Calculated properties

When Si3Sn [Fm-3m, No. 225] is calculated with r2SCAN-L, the N(E) within ~0.2 eV of EF is 0.550 states/eV per atom and the average Fermi velocity is 12.36 10⁵ m/s. We ran r2SCAN on TiFeCoSi [F-43m, No. 216] (-0.75% (001) biaxial strain) and found that its N(E) within ~0.2 eV of EF is 0.407 states/eV per atom, its average Fermi velocity is 2.727 10⁵ m/s, its spin polarisation in the vicinity of the Fermi level is 99.76 %, its largest atomic spin magnetic moment is 0.747 Bohr magnetons, its ΔE vs. the undeformed cell is 1.298 meV per atom and its ⟨σ∥⟩ (tension positive) is -2.340 GPa. When In3Sn [Pm-3m] is calculated with r2SCAN (remark: doubtful), the N(E) within ~0.2 eV of EF is 0.418 states/eV per atom and the average Fermi velocity is 11.49 10⁵ m/s. When MgTiPtPd [F-43m] is calculated with HSE06, the N(E) within ~0.2 eV of EF is 0.543 states/eV per atom, the average Fermi velocity is 5.306 10⁵ m/s, the arithmetic mean of the Voigt and Reuss shear moduli is 35.31 GPa, the VRH Young's modulus is 98.49 GPa, the elastic constant C11 is 169.7 GPa and the elastic constant C12 is 149.2 GPa. When Nb4W2CoNi [R-3m] (-1% biaxial strain in the (0001) plane) is calculated with optPBE-vdW, the N(E) within ~0.2 eV of EF is 0.884 states/eV per atom, the spin polarisation in the vicinity of the Fermi level is 18.00 % and the largest atomic spin magnetic moment is 0.972 Bohr magnetons. We ran optB86b-vdW on ZnMoN2 [P63mc, No. 186] (+3% (10-10) biaxial strain) and found that its N(E) within ~0.2 eV of EF is 0.050 states/eV per atom. When hcp Ni [P63/mmc] (+2.25% shear strain between [0001] and [1-100]) is calculated with PBEsol, the N(E) within ~0.2 eV of EF is 1.964 states/eV per atom, the average Fermi velocity is 2.157 10⁵ m/s, the spin polarisation in the vicinity of the Fermi level is -83.26 %, the largest atomic spin magnetic moment is 0.704 Bohr magnetons, the ΔE vs. the undeformed cell is 1.029 meV per atom and the τ is 1.438 GPa. In experiments on unstrained Ni (Fm-3m), the ordered moment is 0.6 μB (for Ni, reduced to saturation at 0 K). When Fe6GaIn [P4/mmm, No. 123] is calculated with LAK, the N(E) within ~0.2 eV of EF is 0.502 states/eV per atom, the spin polarisation in the vicinity of the Fermi level is -38.95 % and the largest atomic spin magnetic moment is 2.805 Bohr magnetons. We ran revTPSS on SnCuGe [F-43m, No. 216] (remark: doubtful) and found that its N(E) within ~0.2 eV of EF is 0.478 states/eV per atom and its average Fermi velocity is 10.18 10⁵ m/s. When UCuP2 [P4/nmm] is calculated with AM05, the N(E) within ~0.2 eV of EF is 1.465 states/eV per atom, the spin polarisation in the vicinity of the Fermi level is 74.78 % and the largest atomic spin magnetic moment is 1.789 Bohr magnetons. We ran r2SCAN+SOC on the (100) face of YCu2Ga2 [P4/nmm, No. 129] (6.1 Å slab) and found that its N(E) within ~0.2 eV of EF is 0.627 states/eV per atom. When a nanosheet of Hf2TaS4Se2 [C2/m, No. 12] (layer number N = 1) is calculated with SCAN+rVV10, the N(E) within ~0.2 eV of EF is 0.334 states/eV per atom.